Y<sub>2</sub>Ir<sub>12</sub>P<sub>7</sub> in P-3, no. 147
functional: r2SCAN
reflectivity at 450 nm: 48 %
reflectivity at 550 nm: 45 %
reflectivity at 633 nm: 44 %
reflectivity at 650 nm: 44 %

LiBePO<sub>4</sub> in I-4, no. 82
functional: r²SCAN shifted to the HSE06 gap
direct absorption onset at α = 1 μm⁻¹: 9.22 eV
calculated excess of the optical onset over the energy gap: 0.59 eV
direct absorption onset at α = 10 μm⁻¹: 9.97 eV
direct-transition absorption coefficient α(589 nm): 0.00 per μm
maximum theoretical PV efficiency for a 0.5-micrometer-thick absorber (direct absorption only): 0.0 %

K<sub>2</sub>CeNpN<sub>4</sub> in P2/m, no. 10
functional: r2SCAN
m<sub>e</sub>*: 7.00 mₑ

cubanite (CuFe<sub>2</sub>S<sub>3</sub>) in Pnma, no. 62
functional: r2SCAN
mean atomic volume: 18.4 A^3/atom
experimental value: volume = 18.68 Å³/atom (diffraction)

Ag<sub>2</sub>MgInSe<sub>4</sub> in I-4, no. 82
functional: r²SCAN+rVV10
g(E<sub>F</sub>): 0.78 per eV per atom

Cs<sub>2</sub>BaCdCl<sub>6</sub> in Fm-3m, no. 225
functional: HSE06
calculated VBM–CBM gap: 5.78 eV

HfGe in Pnma
functional: r²SCAN+D3(BJ)
density of states within about 0.4 eV of the Fermi energy: 0.256 states/eV per atom

AlPSe4 in P222
functional: HSE06
calculated VBM–CBM gap: 2.51 eV

Ag1 Cl2 F4 Ir1 in C2/m
functional: r2SCAN
mean Bader basin volume V<sub>Bader</sub> of Ag: 19.4 Å3
mean Bader basin volume V<sub>Bader</sub> of Ir: 12.0 Å3
mean Bader basin volume V<sub>Bader</sub> of Cl: 24.6 Å3
mean Bader basin volume V<sub>Bader</sub> of F: 13.9 Å3

Pd<sub>3</sub>Ag<sub>2</sub>Sn in Cmmm, no. 65
functional: r2SCAN
elastic constant C<sub>44</sub>: 74.2 GPa
elastic constant C<sub>55</sub>: 62.4 GPa
elastic constant C<sub>66</sub>: 46.5 GPa

TaNb<sub>3</sub>AsP<sub>3</sub> in Cm, no. 8
functional: PET-OMat-S (machine-learned potential)
S-wave velocity of the polycrystalline material: 3.597 km s⁻¹
elastic-constant Debye temperature T<sub>D</sub>: 467.6 K

Dy<sub>3</sub>FeGaS<sub>7</sub> in P6<sub>3</sub>, no. 173
functional: r2SCAN
remark: 4f levels left out
mass density: 5.66 g/cc

CsYbP<sub>2</sub>O<sub>7</sub> in P2<sub>1</sub>/c, no. 14
functional: r2SCAN
μ_Yb: 0.95 μB

MnTi(PO<sub>4</sub>)<sub>2</sub> in P2<sub>1</sub>/m, no. 11
functional: r²SCAN+U
phonon free energy F<sub>ph</sub>(50 K): 91 meV/atom
phonon free energy F<sub>ph</sub>(100 K): 90 meV/atom
phonon free energy F<sub>ph</sub>(200 K): 83 meV/atom
phonon free energy F<sub>ph</sub>(298 K): 70 meV/atom
phonon free energy F<sub>ph</sub>(600 K): -1 meV/atom
phonon free energy F<sub>ph</sub>(1000 K): -147 meV/atom

Rb<sub>2</sub>AgAsF<sub>6</sub> in Fm-3m, no. 225
functional: revTPSS
calculated VBM–CBM gap: 2.28 eV

YRhGaAl4 in P4/mmm
functional: r2SCAN
intraband plasma frequency: 4.88 eV
rms Fermi velocity ⟨v_F²⟩^(1/2): 8.08 ×10⁵ m/s
product of electrical resistivity ρ and carrier mean free path λ: 17.5 ×10⁻¹⁶ Ω m²
minimum plasma energy ħω_p: 3.75 eV
max. plasma freq.: 5.36 eV
ρ<sub>0λ</sub> along the best axis: 14.8 ×10⁻¹⁶ Ω m²